DFT results

CuS2 in Pnnm | r2SCAN with the coupling to phonons | linear specific heat coefficient γel (r2SCAN, incl. any SOC correction): 4.25 mJ/(mol K²)
orthorhombic Ba(SCN)Cl·H2O in #62 | r2SCAN+rVV10 | minimum O–H interatomic distance: 0.97 Å | minimum C–N interatomic distance: 1.17 Å | minimum C–S interatomic distance: 1.63 Å | minimum Ba–O interatomic distance: 2.70 Å | minimum Ba–Cl interatomic distance: 3.16 Å
monoclinic Al4In2Y3 in #12 | DFT (r2SCAN) | wavelength of the dip in reflectivity: 580 nm | dip reflectivity R_dip: 52 %
L21 Au2ErIn | DFT (r2SCAN) | mean on-site force constant Φii of Er: 107 N/m | mean on-site force constant Φii of Au: 51 N/m | mean on-site force constant Φii of In: 74 N/m
orthorhombic C2Ni4Sr in #65 | DFT (r2SCAN) | second-order elastic constant C44: 46.8 GPa | second-order elastic constant C55: 81.3 GPa | second-order elastic constant C66: 47.6 GPa
Fe2PaF11 in Ibam | r2SCAN+U | zz component of the Fe electric-field-gradient tensor in its principal axis system: -5.81 ×10²¹ V/m² | iron electric field gradient (EFG) asymmetry parameter: 0.81
monoclinic Al3AsSe3 in #8 | r2SCAN+rVV10 | electron DOS effective mass: 0.60 m_e | effective conduction band density of states (300 K): 1.2e+19 cm^-3 | energy distance from the lowest conduction band to the next: 0.56 eV | valence-band hole effective mass: 0.93 m_e | hole DOS mass mdh: 2.7 m_e | effective valence band density of states (300 K): 1.1e+20 cm^-3
monoclinic AuS2Y in #10 | DFT (r2SCAN) | density: 6.197 g/cm^3 | mean nearest-neighbour distance: 2.499 Å | lattice parameter a: 6.463 Å | lattice parameter b: 4.089 Å | unit cell dimension c: 7.099 Å | β angle of the conventional unit cell: 91.09 °
MnPdGa2 in P4/mmm | MACE-MPA-0 (machine-learned potential) (remark: not the ground state) | frequency of the lowest Γ-point optical mode (negative values denote imaginary frequencies): 79.19 cm⁻¹
cubic OTa in #221, (110) facet, 6.9 Å thick | AM05 | DOS within ~0.2 eV of EF: 0.662 states/eV per atom
monoclinic Fe2O4Ti in #12, transition: Curie | r2SCAN+U fit to orders | mean-field Curie temperature from energy mapping: 73 K | Curie–Weiss temperature ΘCW from exchange parameters fitted to magnetic orderings: 63 K | magnon bandwidth W from a fit to the energies of magnetic configurations: 20 meV | Dsw (energy-mapping method): 13 meV Å²
SrTeO3 in P21/c | hybrid DFT (HSE06) | computed bandgap energy: 4.99 eV
Rh2P(100) on top of NaCl(100) | r2SCAN+rVV10 | minimum interfacial distance: 2.81 Å | dipole-induced potential shift at the interface: 2.04 eV
Nb4Au in Fmmm | r2SCAN+SOC | DOS within ~0.4 eV of EF: 0.899 states/eV per atom
triclinic AuO8RuS2 in #2 | r2SCAN shifted to the HSE06 gap | computed E_onset − Eg: 0.36 eV | lowest photon energy with direct absorption coefficient α_dir ≥ 10 μm⁻¹: 3.19 eV | 589 nm absorption coefficient due to k-conserving transitions: 0.00 per μm | ideal solar cell efficiency for a 0.5 μm thick absorber with direct absorption only: 6.9 %
monoclinic N4NbY2Zr in #10 | DFT (r2SCAN) | Y 4d partial density of states at the Fermi level per eV per Y atom: 0.23 | Zr 4d partial density of states at the Fermi level per eV per Zr atom: 0.47 | Nb 4d partial density of states at the Fermi level per eV per Nb atom: 1.20 | N 2p partial density of states at the Fermi level per eV per N atom: 0.12
tetragonal Cu2F8In in #97 | DFT (r2SCAN) | ħω_p (intraband, unscreened): 1.06 eV | minimum principal-axis bare plasma energy ħω_p,min: 0.91 eV | lowest bulk plasmon energy: 0.95 eV | width of the transparency window above the plasmon: 1.09 eV | solar absorptance of an opaque sample: 90 % | T_vis of a 10 nm film: 92 %
triclinic KNa2O9P3 in #2, O-site Cl, Wyckoff position 2i (0.39, 0.11, 0.23) | r2SCAN with HSE06 band edges | zero-phonon line energy E_ZPL for capture of a hole by the defect with charge -1: 4.39 eV | E_rel (h⁺ capture at q = -1): 1.92 eV | avg. phonon energy (h⁺ capture at q = -1): 55 meV | HR factor S, lower limit (h⁺ capture, charge state -1): 34.7 | classical hole capture barrier from the configuration coordinate diagram (initial charge -1): 0.80 eV | luminescence peak if a centre of charge -1 captures a hole radiatively: 2.47 eV
orthorhombic AlSi3Ti2 in #38 | DFT (r2SCAN) | G-modulus: 108 GPa | Young's modulus: 256 GPa
wolframite-type MoNiO4 | B3LYP (remark: not the ground state) | computed largest spacing between adjacent energy levels near the Fermi level: 3.304 eV | computed HOMO-LUMO energy gap ΔEHL: 3.304 eV | largest local magnetic moment (spin contribution): 1.721 Bohr magnetons; vs measured: band gap = 1.7 eV (polycrystal, 295 K, optical reflectance edge); MoNiO4 (C2/m): ordered moment = 1.62 μB (for Ni, 1.5 K, neutron powder diffraction)
germanium-arsenic-tellurium glass (29 at.% Ge, 41 at.% As and 30 at.% Te) | r2SCAN+rVV10 (remark: a learned potential made the glass) | density: 5.23 g/cm^3
tetragonal Ag4RhY5 in #123 | DFT (r2SCAN) | Y 4d partial density of states at the Fermi level per eV per Y atom: 0.77 | Rh 4d partial density of states at the Fermi level per eV per Rh atom: 0.44 | Ag 4d partial density of states at the Fermi level per eV per Ag atom: 0.061
LiYOS in P4/nmm | DFT-PBEsol | frequency of the lowest Γ-point optical mode (negative values denote imaginary frequencies): 71.57 cm⁻¹ | direction-averaged optical dielectric constant: 5.205 | lattice thermal conductivity (κxx + κyy + κzz)/3 at room temperature: 9.849 W/m·K | lattice contribution to the thermal conductivity normal to the c axis at room temperature: 12.86 W/m·K | average lattice thermal conductivity of the isotopically pure crystal at room temperature: 10.10 W/m·K | orientationally averaged refractive index in the long-wavelength limit: 2.281
monoclinic Cu2Sb2Sr in #12 | DFT (r2SCAN) | CIELAB lightness L*: 77 | CIELAB red-green coordinate a*: -2 | yellowness (b*): 3 | colour coordinate C* (CIELAB): 4